SG4 predicts that BGaMgSSe2Te (P1) has a theoretical E_gap of 1.94 eV.
HSE06 predicts that Ba3F2Ga2O5 (I4/mmm) has a theoretical E_gap of 3.29 eV.
r2SCAN gives intermetallic LaRuGa5 (P4/mmm) a theoretical E_gap of 0.00 eV.
HSE06 predicts that the niobium tin platinum sulfide NbSnPtS6 (P3m1) (at 4 GPa) has a theoretical E_gap of 0.00 eV.
r2SCAN+rVV10 predicts that BrFOTl4 (P2_1/m) has a theoretical E_gap of 1.99 eV.
HSE06 gives C15H15NO (P2_1) a theoretical E_gap of 5.27 eV.
As measured, unstrained AgAlS2 (chalcopyrite, I-42d) has a band gap of 3.13 eV. B1WC predicts that the silver aluminum sulfide AgAlS2 (P3m1) ((10-10) biaxial strain, ε = -0.5%) has a theoretical E_gap of 2.85 eV.
DD-r2SCANH with spin-orbit coupling gives Na2O12Te4W (C2/c) a theoretical E_gap of 4.75 eV.
As measured, Ni2TaAl (Fm-3m) has a band gap of 0 eV (Heusler, a metal, no gap). r2SCAN+rVV10 gives Ni2TaAl (Fm-3m) a theoretical E_gap of 0.00 eV.
r2SCAN gives the nickel sulfide Ni3S8 (R-3) a theoretical E_gap of 0.00 eV.
r2SCAN gives the actinium uranium nitride AcUN3 (Pm-3m) a theoretical E_gap of 1.13 eV.
In the lab, AgAlO2 (R-3m) shows a band gap of 3.2 eV (3-layer polytype, powder, diffuse reflectance). vdW-DF gives delafossite AgAlO2 (R-3m) a theoretical E_gap of 1.62 eV.
r2SCAN predicts that RbK2ScBr6 (R3) has a theoretical E_gap of 3.88 eV.
When K3Cu3Th2S7 (Cmcm) is measured, the optical gap is 2.49 eV (at an unstated temperature, by optical spectroscopy). LC-ωPBE predicts that the potassium copper thorium sulfide K3Cu3Th2S7 (Cmcm) (based on the r2SCAN crystal structure) has a theoretical E_gap of 7.03 eV.
r2SCAN predicts that intermetallic Th4Pd15Cd (P4/mmm) has a theoretical E_gap of 0.00 eV.
r2SCAN+rVV10 gives K2PtSSe (Imm2) a theoretical E_gap of 1.35 eV.